According to HSE06, SrTa2N4 (P21/c) has a mean atomic volume of 17 Å³ per atom.

At the r2SCAN+D3(BJ) level, HfSnSe2Te2 (C2/m) (+1% biaxial strain in the (100) plane) (remark: doubtful: it relaxed to a cell whose proportions differ from the given one's by over 8%) shows a mean atomic volume of 30 Å³ per atom.

According to HSE06, Ga4NP2Sb (P3m1) ([1-100] axis strained uniaxially by -1%) has a mean atomic volume of 20 Å³ per atom.

According to PET-OMat-S+D3(BJ) (machine-learned potential), HgSb2S4 (C2/m) has a mean atomic volume of 24 Å³ per atom.

According to r2SCAN, TlAlTiO4 (Imm2) has a mean atomic volume of 17 Å³ per atom.

According to PBEsol, MgZn4Se3Te2 (R3m) (-1% biaxial strain parallel to (0001)) has a mean atomic volume of 25 Å³ per atom.

According to r2SCAN, La2Co3Ni7 (Pmma) has a mean atomic volume of 14 Å³ per atom.

At the SG4 level, SnPb4SeTe4 (C2/m) ([001] axis strained uniaxially by -1%) shows a mean atomic volume of 31 Å³ per atom.

At the r2SCAN+rVV10 level, Ag3SF6 (Cmc21) shows a mean atomic volume of 14 Å³ per atom.

At the SevenNet-l3i5 (machine-learned potential) level, FeNiP (P4/nmm) shows a mean atomic volume of 11 Å³ per atom.

At the HSEsol level, Zr2Se (Cmcm) shows a mean atomic volume of 21 Å³ per atom. Experiment gives Zr2Se (Pnnm) a volume of 19.91 Å³/atom (diffraction).

According to HSE06, TmBi2O4Cl (P4/mmm) has a mean atomic volume of 17 Å³ per atom. As measured, it has a volume of 16.29 Å³/atom (diffraction).

According to r2SCAN, LaMgPd2Hg (F222) has a mean atomic volume of 22 Å³ per atom.

According to PBEsol, Ge4S2SeTe (Cm) (P = 1 GPa) has a mean atomic volume of 21 Å³ per atom.

According to r2SCAN, Ba3Pb5 (Cmcm) has a mean atomic volume of 37 Å³ per atom. As measured, Ba3Pb5 (Cmcm) has a volume of 35.91 Å³/atom (diffraction).

At the r2SCAN level, monoclinic BaCO3 (P21/m) (P = 4 GPa) shows a mean atomic volume of 14 Å³ per atom. In experiments on BaCO3 (Pnma) at ambient pressure, the volume is 15.19 Å³/atom (diffraction).

At the r2SCAN level, Hf2Co7 (Fmmm) shows a mean atomic volume of 13 Å³ per atom.

At the r2SCAN level, Sr2Bi2O7 (Imma) shows a mean atomic volume of 15 Å³ per atom.

At the MS0 level, Rb2GeBr4 (I4/mmm) shows a mean atomic volume of 37 Å³ per atom.

According to r2SCAN+rVV10, W3Te2 (P21/m) (treated as non-magnetic) has a mean atomic volume of 22 Å³ per atom.

According to r2SCAN, Re3Tc5OsGe (Pm) has a mean atomic volume of 14 Å³ per atom.

According to r2SCAN, TiFe3Co4 (P4/mmm) has a mean atomic volume of 12 Å³ per atom.

According to r2SCAN+U, BaMo2(P2O7)2 (C2/c) has a mean atomic volume of 13 Å³ per atom. In experiments on it, the volume is 13.07 Å³/atom (diffraction).

According to r2SCAN, Tl3VSe4 (I-43m) has a mean atomic volume of 30 Å³ per atom.